Simulation summary

| Formula | Symmetry | Case | Functional | Electronic heat capacity coefficient γ [mJ/(mol K²)] | measured |
|---|---|---|---|---|---|
| Mn3 Nb2 Ti1 | P4/mmm, No. 123 | - | PBEsol+DMFT | 20.508 | - |
| Ga1 Ni1 V1 | P6̄m2, No. 187 | (112̄0) facet, 4.1 Å slab | PBEsol+DMFT | 22.266 | - |
| Co1 Cr1 | Pmma, No. 51 | (001) facet, 17.2 Å slab | PBEsol+DMFT | 8.044 | - |
| Co1 Fe4 In5 | P4/mmm, No. 123 | - | PBEsol+DMFT | 150.0 | - |
| Mn8 Pt1 | I4/mmm, No. 139 | - | PBEsol+DMFT | 49.320 | - |
| Au1 Ni6 Pt1 | P4/mmm, No. 123 | (001)-plane biaxial strain: -2.25% | PBEsol+DMFT | 95.12 | - |
| LuTi2Ga4 | I4/mmm | - | PBEsol+DMFT | 16.534 | - |
| B1 In2 La1 Ni2 | P4/mmm, No. 123 | - | PBEsol+DMFT | 9.660 | - |
| Co1 Ge1 La1 Pb1 Si1 | Imm2, No. 44 | - | PBEsol+DMFT | 5.385 | - |
| C2 Co1 Lu1 | Amm2, No. 38 | - | PBEsol+DMFT | 5.056 | Sommerfeld coefficient = 5.92 mJ/(mol K²) (from 1.7 to 7.7 K, from the heat capacity, on a single crystal) |
| Ru2ZnGa | I4/mmm | - | PBEsol+DMFT | 13.196 | - |
| NiCuAl2 | Fm-3m | - | PBEsol+DMFT | 2.224 | - |
| Al2 Cu1 Ni1 Pt2 | R3m, No. 160 | +4.5% shear, axes [11̄00] and [112̄0] | PBEsol+DMFT | 10.980 | - |
| RuIr2 | Immm | - | PBEsol+DMFT | 6.855 | - |
| Ti3Cu4 | I4/mmm | +1% biaxial strain in the (001) plane | PBEsol+DMFT | 15.589 | - |
| PdV2Te6 | C2/m | sheet, 1 layer | PBEsol+DMFT | 76.788 | - |
| HfTiAsB | P63mc | - | PBEsol+DMFT | 3.448 | - |
| Co16 Cu1 Ni3 Ti4 | P4̄3m, No. 215 | - | PBEsol+DMFT | 280.8 | - |
| Al1 Ta1 Ti1 W1 | P4mm, No. 99 | - | PBEsol+DMFT | 6.384 | - |
| Ag1 Al1 Ti1 | P6₃/mmc, No. 194 | - | PBEsol+DMFT | 10.863 | - |
| RuZn | P4/mmm | on the lattice of FeZn | PBEsol+DMFT | 7.714 | - |
| Co2 P2 Y1 | I4/mmm, No. 139 | (100)-plane biaxial strain: -1.6% | PBEsol+DMFT | 26.700 | - |
| Nb4ZnSnC2 | P-6m2 | - | PBEsol+DMFT | 11.520 | - |
| Ni2Ge | P63/mmc | - | PBEsol+DMFT | 5.628 | - |